DFT results

At the r2SCAN+rVV10 level, NbWSeS3 (Pm) shows an atomic volume of 19.4 Å^3/atom.
According to r2SCAN, BiMgO3 (R-3) has an atomic volume of 13.5 Å^3/atom.
At the r2SCAN level, RbCoRhSe3 (P21/m, monoclinic) shows an atomic volume of 24.2 Å^3/atom.
At the MACE-MPA-0 (machine-learned potential) level, ordered Al0.25In0.5Ga0.25P0.25Sb0.75 (Pm, monoclinic) shows an atomic volume of 30.6 Å^3/atom.
At the r2SCAN level, BaPb3-type yttrium trialuminide shows an atomic volume of 19.4 Å^3/atom.
At the r2SCAN level, silver(I) sulfide (Ag2S) (Cmcm, orthorhombic) shows an atomic volume of 20.4 Å^3/atom. In experiments on Ag2S (P21/c), the volume is 18.90 Å³/atom (diffraction).
At the PET-OMat-S (machine-learned potential) level, LaPdZnGa2 (F222) shows an atomic volume of 20.1 Å^3/atom.
According to r2SCAN, ordered HfSn0.5Ge0.5O4 (Cmm2, orthorhombic) has an atomic volume of 11.6 Å^3/atom.
At the HSE06+D3(BJ) level, bismuthinite (Bi2S3) (Pnma) shows an atomic volume of 23.6 Å^3/atom. In the lab, Bi2S3 (Pnma) shows a volume of 25.11 Å³/atom (diffraction).
According to r2SCAN+rVV10, Sr6As2PSe (P21/c, monoclinic) has an atomic volume of 33.7 Å^3/atom.
At the r2SCAN+rVV10 level, C13H21Cl2FN2Pd (P-1, triclinic) shows an atomic volume of 9.4 Å^3/atom.
At the r2SCAN level, Sr2YSnN3 (P21/m, monoclinic) shows an atomic volume of 19.2 Å^3/atom.